Formula	Symmetry	measured	Method	Result
monoclinic CeCl₈InK₂	P2/m, no. 10	-	r2SCAN+U	Ce atomic magnetic moment μ(Ce) 0.99 Bohr magnetons
tetragonal Cs₃F₇Os	P4/mbm, no. 127	-	DFT-r2SCAN	Os atomic magnetic moment μ(Os) 1.02 Bohr magnetons
monoclinic F₅MnYb	C2/c, no. 15	-	r2SCAN+U	Yb atomic magnetic moment μ(Yb) -0.83 Bohr magnetons; Mn atomic magnetic moment μ(Mn) 4.09 Bohr magnetons
orthorhombic Nb₂Ru₃Zr	Cmmm, no. 65	-	DFT-r2SCAN	Zr atomic magnetic moment μ(Zr) -0.04 Bohr magnetons; Nb atomic magnetic moment μ(Nb) 0.05 Bohr magnetons
tetragonal AsNi₉V₂	P4/mmm, no. 123	-	DFT-r2SCAN	V atomic magnetic moment μ(V) 0.58 Bohr magnetons; As atomic magnetic moment μ(As) 0.04 Bohr magnetons
Sc3Co8Sn	P3m1	-	DFT-r2SCAN	Sn atomic magnetic moment μ(Sn) 0.05 Bohr magnetons
cubic CoCuMnZn	F4̄3m, no. 216	-	DFT-r2SCAN	Mn atomic magnetic moment μ(Mn) 3.55 Bohr magnetons; Co atomic magnetic moment μ(Co) 1.57 Bohr magnetons; Cu atomic magnetic moment μ(Cu) 0.11 Bohr magnetons; Zn atomic magnetic moment μ(Zn) -0.06 Bohr magnetons
tetragonal CrNi	P4/mmm, no. 123	-	DFT-r2SCAN	Ni atomic magnetic moment μ(Ni) 0.22 Bohr magnetons
hexagonal CoPb₃Zr₅	P6₃/mcm, no. 193	-	DFT-r2SCAN	Co atomic magnetic moment μ(Co) 1.41 Bohr magnetons
monoclinic EuS₂Sn	P2₁/c, no. 14	-	r2SCAN+rVV10	Eu atomic magnetic moment μ(Eu) 6.82 Bohr magnetons
monoclinic CrMn₂S₆Tl₂	C2/m, no. 12	-	DFT-r2SCAN	Mn atomic magnetic moment μ(Mn) 3.50 Bohr magnetons; Cr atomic magnetic moment μ(Cr) 2.76 Bohr magnetons
tetragonal Cr₂RhV₃	P4/mmm, no. 123	-	DFT-r2SCAN	Cr atomic magnetic moment μ(Cr) -1.59 Bohr magnetons
cubic BMgNi₃	Pm3̄m, no. 221	-	DFT-r2SCAN	Ni atomic magnetic moment μ(Ni) 0.17 Bohr magnetons
orthorhombic CaRhSr	Cmce, no. 64	-	DFT-r2SCAN	Rh atomic magnetic moment μ(Rh) 0.05 Bohr magnetons
trigonal BrGdNi	P3̄m1, no. 164	-	r2SCAN+rVV10	Gd atomic magnetic moment μ(Gd) 7.12 Bohr magnetons; Ni atomic magnetic moment μ(Ni) -0.48 Bohr magnetons
tetragonal CrGa₂Pt₉	P4/mmm, no. 123	-	DFT-r2SCAN	Cr atomic magnetic moment μ(Cr) 3.05 Bohr magnetons
orthorhombic LaMnNi₄	Cmmm, no. 65	LaMnNi4 (alloy, P6/mmm): ordered moment 3.25 μB (for Mn, 30 K, neutron powder diffraction)	DFT-r2SCAN	La atomic magnetic moment μ(La) -0.11 Bohr magnetons; Mn atomic magnetic moment μ(Mn) 3.63 Bohr magnetons
orthorhombic Cu₅FePd₆	Cmmm, no. 65	-	DFT-r2SCAN	Fe atomic magnetic moment μ(Fe) 3.55 Bohr magnetons
NaCuAlF6	C2/c	-	r2SCAN+U	Cu atomic magnetic moment μ(Cu) 0.82 Bohr magnetons
rhombohedral Bi₆MnSe₁₀	R3̄m, no. 166	-	r2SCAN+rVV10	Mn atomic magnetic moment μ(Mn) 4.46 Bohr magnetons
rhombohedral AmFrN₃O₁₁	R3̄c, no. 167	-	DFT-r2SCAN	Am atomic magnetic moment μ(Am) 2.59 Bohr magnetons
tetragonal Cl₆Cs₂CuMn	P4/nmm, no. 129	-	r2SCAN+U+rVV10	Cu atomic magnetic moment μ(Cu) -0.49 Bohr magnetons; Mn atomic magnetic moment μ(Mn) 4.30 Bohr magnetons
IrPdPt6	P4/mmm	-	DFT-r2SCAN	Ir atomic magnetic moment μ(Ir) 0.61 Bohr magnetons; Pd atomic magnetic moment μ(Pd) 0.19 Bohr magnetons
MnRhTiO6	P-31c	-	r2SCAN+U	Mn atomic magnetic moment μ(Mn) 2.72 Bohr magnetons; Rh atomic magnetic moment μ(Rh) -0.43 Bohr magnetons; Ti atomic magnetic moment μ(Ti) 0.06 Bohr magnetons; O atomic magnetic moment μ(O) -0.11 Bohr magnetons
monoclinic Ba₂F₁₀Mg₂Mn	C2/m, no. 12	-	r2SCAN+U	Mn atomic magnetic moment μ(Mn) 4.18 Bohr magnetons
monoclinic Cl₆KNpSc	C2/c, no. 15	-	r2SCAN+U	Sc atomic magnetic moment μ(Sc) 0.48 Bohr magnetons; Np atomic magnetic moment μ(Np) 3.82 Bohr magnetons
rhombohedral PaRb₄S₈Y₃	R3̄m, no. 166	-	r2SCAN+rVV10	Y atomic magnetic moment μ(Y) 0.03 Bohr magnetons; Pa atomic magnetic moment μ(Pa) 1.10 Bohr magnetons
RhPd14Zn	Amm2	-	DFT-r2SCAN	Rh atomic magnetic moment μ(Rh) 1.15 Bohr magnetons
monoclinic BaF₇W	P2₁/c, no. 14	-	r2SCAN+U	W atomic magnetic moment μ(W) 0.43 Bohr magnetons
monoclinic BaBr₂CEuN₂	Cm, no. 8	-	DFT-r2SCAN	Eu atomic magnetic moment μ(Eu) 6.80 Bohr magnetons
monoclinic PuSe₄Tl₄	C2/m, no. 12	-	r2SCAN+rVV10	Pu atomic magnetic moment μ(Pu) 4.25 Bohr magnetons
hexagonal N₂PuSr	P6₃/mmc, no. 194	-	DFT-r2SCAN	Pu atomic magnetic moment μ(Pu) 3.77 Bohr magnetons; N atomic magnetic moment μ(N) -0.20 Bohr magnetons